SCAN gives Cr3Al4 in No. 139 (ε_biax = -2.4% in the (001) plane) a volume of 13.0 Å³ per atom. DFT-HSE06 predicts that Cu2Ga2Te3S in No. 5 has a volume of 25.2 Å³ per atom. MACE-MPA-0 (machine-learned potential) predicts that Sc2Hf5ZrN8 in No. 139 (ε_biax = -1% in the (110) plane) has a volume of 11.5 Å³ per atom. MACE-MPA-0 (machine-learned potential) gives Ge4Sn3C in Pm a volume of 24.1 Å³ per atom. DFT-r2SCAN predicts that V3Co3Ga2 in No. 160 has a volume of 12.3 Å³ per atom. DFT-HSE06 predicts that CoMoIrRh in No. 47 has a volume of 13.1 Å³ per atom. DFT-r2SCAN gives Y2TiPt4Ga3 in No. 115 a volume of 18.4 Å³ per atom. DFT-r2SCAN predicts that LaScMgSn2 in No. 119 has a volume of 27.1 Å³ per atom. DFT-r2SCAN gives HfNiPd in No. 38 a volume of 15.3 Å³ per atom. Experiment gives V3Sn (Pm-3n) a volume of 14.99 Å³/atom (diffraction). DFT-PBEsol predicts that A15 V3Sn in No. 223 has a volume of 14.7 Å³ per atom. When MnAlGe (P4/nmm) is measured, the volume is 15.15 Å³/atom (diffraction). DFT-HSE06 predicts that MnAlGe in No. 107 has a volume of 12.6 Å³ per atom. DFT (LDA) gives Te2Se in R3m (at 1.5 GPa) a volume of 27.7 Å³ per atom. DFT-r2SCAN gives Y2Co2SnC in No. 71 a volume of 18.1 Å³ per atom. PET-OMAD-S (machine-learned potential) gives In2SbTe in P4/mmm a volume of 28.1 Å³ per atom. r²SCAN+U predicts that Mn3Al2O8 in No. 12 has a volume of 10.2 Å³ per atom. DFT-PBEsol predicts that Sr2RuNbO6 in No. 225 has a volume of 12.4 Å³ per atom. PET-OMAD-S (machine-learned potential) predicts that ordered Ge0.5Si1.5C3 in No. 8 has a volume of 9.7 Å³ per atom. DFT-PBEsol gives NbVO5 in No. 31 a volume of 13.0 Å³ per atom. DFT-HSE06 predicts that Rh3GaC in No. 221 has a volume of 12.7 Å³ per atom. DFT-r2SCAN gives K4AgMg3F12 in No. 229 a volume of 13.6 Å³ per atom. DFT-HSE06 predicts that ZnBeSe2 in I-42d has a volume of 19.9 Å³ per atom. r²SCAN+rVV10 predicts that C12H13CuNO3 in P-1 has a volume of 9.4 Å³ per atom. r²SCANh gives TiPoO4 in No. 30 a volume of 12.5 Å³ per atom. LAK gives AuInSn in No. 216 a volume of 26.3 Å³ per atom.